Computed values

GW (G0W0 from LDA) predicts that cubic perovskite SrHfO3 has a computed smallest direct gap of 6.137 eV. In the lab, SrHfO3 (Pnma) shows a band gap of 6.1 eV (film, spectroscopic ellipsometry).
GGA-PBE predicts that tetragonal PbTiO3 in P4mm (remark: doubtful) has an electron effective mass of 0.82 electron masses.